First-principles data

Task: estimate the r2SCAN result for tetragonal TiTa$_{2}$NbC$_{4}$ (titanium tantalum niobium carbide) (I-4m2).
Answer: length of lattice vector a 4.436 Å, length of lattice vector c 8.876 Å, theoretical density 10.47 g/cc and mean nearest-neighbour distance 2.205 Å

Q: What does PBE+D3(BJ) give for monoclinic BiSb$_{3}$SeTe$_{5}$ (Cm)?
A: The length of lattice vector a is 7.381 Å, the unit-cell edge length b is 4.261 Å and the length of lattice vector c is 19.89 Å.

Q: What does PBEsol give for orthorhombic CuAuClI (Pmm2)?
A: The length of lattice vector a is 4.151 Å, the unit-cell edge length b is 4.166 Å, the length of lattice vector c is 5.867 Å, the theoretical density is 6.922 g/cc and the mean nearest-neighbour distance is 2.464 Å.

Q: What does PBEsol give for trigonal ordered Ta$_{0.5}$Nb$_{0.5}$N (P-3m1)?
A: The length of lattice vector a is 2.952 Å and the length of lattice vector c is 11.07 Å.

Q: What does PBEsol give for tetragonal HfTaNb$_{2}$C$_{4}$ (hafnium tantalum niobium carbide) (P4/mmm)?
A: The length of lattice vector a is 4.481 Å, the length of lattice vector c is 4.484 Å, the theoretical density is 10.94 g/cc and the mean nearest-neighbour distance is 2.241 Å.

Q: What does PBEsol give for NaLiH4N2 (Fdd2) (remark: doubtful)?
A: The length of lattice vector a is 7.409 Å.

Q: What does PBEsol give for half-Heusler TiPtGe (F-43m) (under an applied pressure of 12 GPa)?
A: The length of lattice vector a is 5.798 Å, the theoretical density is 10.76 g/cc, the mean nearest-neighbour distance is 2.510 Å, the shortest Ge nearest-neighbour distance is 2.510 Å, the longest Ge bond length in the first coordination shell is 2.510 Å and the volumetric strain is -5.999 %.
In the lab, TiPtGe (F-43m) at ambient pressure shows a = 5.935 Å (powder, diffraction).

Task: estimate the r2SCAN result for monoclinic Sn$_{2}$Sb$_{2}$Se$_{5}$ (Cm).
Answer: length of lattice vector a 13.22 Å, unit-cell edge length b 5.865 Å, length of lattice vector c 9.381 Å, theoretical density 5.607 g/cc, mean nearest-neighbour distance 2.735 Å and lattice parameter β (conventional cell) 134.5 degrees